Computed values

rhombohedral Ba4PtO6 [R-3c]
functional: a photodiode's simulation (drift-diffusion, with HSE06's gap and AMSET on r²SCAN's bands)
photodiode f_3dB: 0.19 GHz
bandwidth-efficiency product (BEP): 0.19 GHz
saturation photocurrent density: 19.7 A/cm²
QE at 248 nm: 100 %

monoclinic La3Sc2S7 [C2/m]
functional: r²SCAN
T_lum (film thickness 10 nm): 86 %
width of the hyperbolic region: 0.40 eV
avg. Im ε_inter for λ from 800 to 2500 nm: 3.6

α-quartz SiO2 [P3221], As on Si's site next to Hf on Si's site
functional: HSE06
remark: As_Si–Hf_Si(-1) has rearranged away from the named sites; the host may rearrange around As_Si–Hf_Si(-1)
complex binding energy (positive = bound) for Fermi energy at the conduction band edge: 1.16 eV

tetragonal BaHCl(001) on cubic Ge(100)
functional: r²SCAN+rVV10
work of separation W_sep: 0.420 J m-2
shortest interatomic distance across the interface: 2.57 Å
interface dipole potential: -0.801 eV

Ti0.8Bi0.2O1.9 glass
functional: r²SCAN+rVV10
remark: a learned potential made the glass
specific mass: 5.17 g cm⁻³

Ga(SO4)F [P-1], at 600 K
functional: r²SCAN
κL along a in a single 100 nm grain: 2.3 W/m-K
κL ∥ b (within one 100 nm grain): 1.8 W/m-K
κL along c in a single 100 nm grain: 2.0 W/m-K

orthorhombic Ba2GaTiS5 [Cmc2_1]
functional: r²SCAN+rVV10 shifted to the HSE06 gap
a-axis refractive index at 589 nm: 2.55
nb(589 nm): 2.38
index of refraction along c at a wavelength of 589 nm: 2.35

hexagonal Mg3Ir2RhGa3 [P-62m]
functional: PET-OMAD-S (machine-learned potential)
lowest optical phonon frequency at Γ (imaginary shown as negative): 82.27 cm-1

monoclinic TaMoAs4 [Cm]
functional: r²SCAN
N(EF) with SOC: 0.46 per eV per atom

monoclinic YLu3Sb2S2 [Cm]
functional: r²SCAN
volume per atom: 23.9 Å³/atom

BiSb3Te6 [R3m]
functional: optB86b-vdW
calculated direct gap Eg^dir: 0.06 eV
experimental value: BiSb3Te6 (alloy, R-3m): band gap = 0.17 eV (FTIR absorption edge)

CaTa2O3(PO4)2 [C2/c], electrons
functional: HSE06 with spin–orbit coupling
maximum PF/τ at 300 K: 12 ×10¹⁰ W/(m K² s)
maximum PF/τ at 600 K: 20 ×10¹⁰ W/(m K² s)
maximum PF/τ at 900 K: 25 ×10¹⁰ W/(m K² s)